Calculated properties

## BFN<sub>2</sub>Sr<sub>2</sub> [Pnma], neutral point defect V<sub>B</sub>, boron chemical potential at its upper limit
r2SCAN meta-GGA results
E<sub>f</sub> (unrelaxed): 7.87 eV
change in total magnetic moment: 1 μB

## beryllium cadmium mercury sulfide BeCdHgS<sub>3</sub> [P3m1], (11-20) surface, t<sub>film</sub> = 5.8 Å
r2SCAN meta-GGA results
computed E<sub>g</sub>: 2.13 eV

## ordered Zr<sub>0.75</sub>Ti<sub>0.25</sub>O<sub>2</sub> [P-43m], at 7.5 GPa
HSE06 hybrid DFT results
computed E<sub>g</sub>: 5.29 eV

## ZnO [F-43m]
r2SCAN meta-GGA results
remark: without LO-TO splitting
highest Γ-point phonon frequency: 390 1/cm
experimental value: ZnO (P63mc): highest zone-centre phonon 551.7 cm⁻¹ (single crystal, 10 K, inelastic neutron scattering)

## C<sub>2</sub>GeNb<sub>4</sub>Sb [P-6m2]
r2SCAN meta-GGA results
intensity reflection coefficient at 450 nm: 52 %
intensity reflection coefficient at 550 nm: 49 %
intensity reflection coefficient at 633 nm: 56 %
intensity reflection coefficient at 650 nm: 56 %

## Pd2AuBi [Fm-3m], (110) surface, 4.6 Å film
PET-OMat-S (machine-learned potential) results
surface energy per unit area: 0.66 J m⁻²

## potassium lead oxide K<sub>2</sub>PbO<sub>3</sub> [P6<sub>3</sub>/mcm]
r2SCAN meta-GGA results
electronic contribution to the dielectric constant: 4.04
ionic contribution to the dielectric constant: 6.92
optical refractive index: 2.01
birefringence Δn: 0.234
sub-bandgap reflectance: 0.112
high-frequency polarizability α<sub>∞</sub>: 11.7 Å³ per formula unit

## Sr2RuCdO6 [C2/m]
PBEsol+DMFT results
largest long-lived d-shell local moment in the paramagnetic state: 1.453 μB
highest instantaneous on-site magnetic moment of the d electrons: 2.105 μB
QP mass enhancement: 2.244